DFT results

RbAlP (space group C2/m) was studied in PET-OMat-S+D3(BJ) (machine-learned potential), where its volume equals 25 Å³ per atom. In3Ga5Sb5As3 (space group Pmm2) was studied in PBEsol, where its volume equals 28 Å³ per atom. triclinic CuWO4 (space group P-1) (at 3 GPa) was studied in PET-OMat-S (machine-learned potential), where its volume equals 11 Å³ per atom. As measured, CuWO4 (P-1) at ambient pressure has a volume of 11.10 Å³/atom (diffraction). K2Nb4O11 (space group P1) was studied in PBEsol, where its volume equals 12 Å³ per atom. Within HSE06, Ir3GaC (space group Pm-3m) is found to have a volume of 13 Å³ per atom. Within HSE06, V2Al (space group Cmcm) (biaxially strained by +3% in the (010) plane) is found to have a volume of 14 Å³ per atom. La6NiGe2S14 (space group P3) was studied in r²SCAN, where its volume equals 24 Å³ per atom. Si5C (space group P-6m2) ([1-100] axis strained uniaxially by -2%) was studied in PET-OMAD-S (machine-learned potential), where its volume equals 16 Å³ per atom. Within BLYP, Hf2PdN (space group R3m) is found to have a volume of 16 Å³ per atom. Within r²SCAN, LiLa5Si4ON10 (space group P1) is found to have a volume of 14 Å³ per atom. GaAl2As3 (space group P3m1) (biaxially strained by +0.8% in the (11-20) plane) was studied in LDA, where its volume equals 23 Å³ per atom. Zn4Al (space group C2/m) was studied in PET-OMAD-S (machine-learned potential), where its volume equals 15 Å³ per atom. LaCoIrO6 (space group P312) was studied in r²SCAN+U, where its volume equals 13 Å³ per atom. Pt2Cu3Zn (space group P2_1/m) was studied in r²SCAN, where its volume equals 13 Å³ per atom. Within r²SCAN+rVV10, Ag2CuTeSe4 (space group I-4) is found to have a volume of 26 Å³ per atom. Within HSE06, spinel CdCr2S4 (space group Fd-3m) is found to have a volume of 19 Å³ per atom. In the lab, it shows a volume of 19.05 Å³/atom (diffraction).